First-principles data

We ran HSE06 on P-site Si in PNO in #145 (site fraction 1/18) and found that its theoretical largest energy gap near the Fermi level is 5.488 eV, its theoretical electronic gap between occupied and empty levels is 1.532 eV, its cell spin magnetic moment is 1 Bohr magnetons and its largest atomic spin magnetic moment is 0.435 Bohr magnetons.

In experiments on undoped Ag2CdSiS4 (Pmn21), the band gap is 2.56 eV (powder, diffuse reflectance). We ran HSE06 on Si-site Sn in wurtz-stannite Ag2CdSiS4 (site fraction 1/4) and found that its theoretical largest energy gap near the Fermi level is 2.029 eV and its theoretical electronic gap between occupied and empty levels is 2.029 eV.

When In-site Ti (site 1 of 2) in In4Al3N7 in #119 (12.5% Ti doping) is calculated with HSE06, the theoretical largest energy gap near the Fermi level is 1.982 eV and the theoretical electronic gap between occupied and empty levels is 0.000 eV.

In experiments on MnSb2O6 (P321), the band gap is 1.78 eV (nanostructure, photoacoustic spectroscopy). In experiments on MnSb2O6 (trigonal chiral P321), the ordered moment is 4.6 μB (for Mn, 2.6 K, neutron powder diffraction). When MnSb2O6 in P-31m is calculated with PBE0-1/3, the theoretical largest energy gap near the Fermi level is 4.125 eV, the theoretical electronic gap between occupied and empty levels is 4.125 eV and the largest atomic spin magnetic moment is 4.556 Bohr magnetons.

We ran HSE06 on a neutral N monovacancy (site 4 of 5) in Ga3Al3N5P in #8 (36-atom simulation cell) (remark: doubtful) and found that its theoretical largest energy gap near the Fermi level is 0.456 eV.

We ran optPBE-vdW on Ga4Al2P5As in #156 and found that its theoretical largest energy gap near the Fermi level is 1.177 eV and its theoretical electronic gap between occupied and empty levels is 1.177 eV.

As measured, undoped CdSnO3 (Pnma) has a band gap of 3.0 eV (powder). We ran HSE06 on Cd-site Tl in perovskite CdSnO3 (site fraction 1/8) and found that its theoretical largest energy gap near the Fermi level is 1.983 eV and its theoretical electronic gap between occupied and empty levels is 0.000 eV.

We ran PBEsol on Au-site Pb in RbKAuSb in #38 (site fraction 1/8) (remark: doubtful) and found that its theoretical largest energy gap near the Fermi level is 0.285 eV.